r2SCAN gives BaMg2Al2N4 [Cm] a B<sub>0</sub> of 137 GPa.
r2SCAN predicts that monoclinic Hf<sub>4</sub>Rh<sub>5</sub>Ir [C2/m, no. 12] has a B<sub>0</sub> of 212 GPa.
SevenNet-0 (machine-learned potential) gives CsCaCO3F [P-6m2] a B<sub>0</sub> of 47 GPa.
r2SCAN predicts that tetragonal ordered YIn<sub>0.75</sub>Al<sub>0.25</sub> [P4/mmm, no. 123] has a B<sub>0</sub> of 63 GPa.
r2SCAN+U gives Li2MnVO4F [Pnma] a B<sub>0</sub> of 72 GPa.
r2SCAN+rVV10 gives monoclinic C<sub>6</sub>H<sub>7</sub>IO<sub>3</sub> [P2<sub>1</sub>, no. 4] a B<sub>0</sub> of 15 GPa.
r2SCAN+U predicts that AgCoF5 [C2/c] has a B<sub>0</sub> of 34 GPa.
optB88-vdW predicts that AlB2-type CrB<sub>2</sub> has a B<sub>0</sub> of 250 GPa. In experiments on it, the bulk modulus is 230 GPa (powder, high-pressure X-ray diffraction).
MACE-MPA-0 (machine-learned potential) predicts that tetragonal TiMo<sub>2</sub>Cr [P4/mmm, no. 123] has a B<sub>0</sub> of 235 GPa.
PET-MAD-S 1.6 (machine-learned potential) predicts that tetragonal Hf<sub>4</sub>RhAu [P4/mmm, no. 123] has a B<sub>0</sub> of 129 GPa.
r2SCAN gives Heusler Co<sub>2</sub>FeIn [Fm-3m, no. 225] a B<sub>0</sub> of 164 GPa.
r2SCAN predicts that monoclinic Sr<sub>2</sub>PtZn<sub>2</sub> [C2/m, no. 12] has a B<sub>0</sub> of 40 GPa.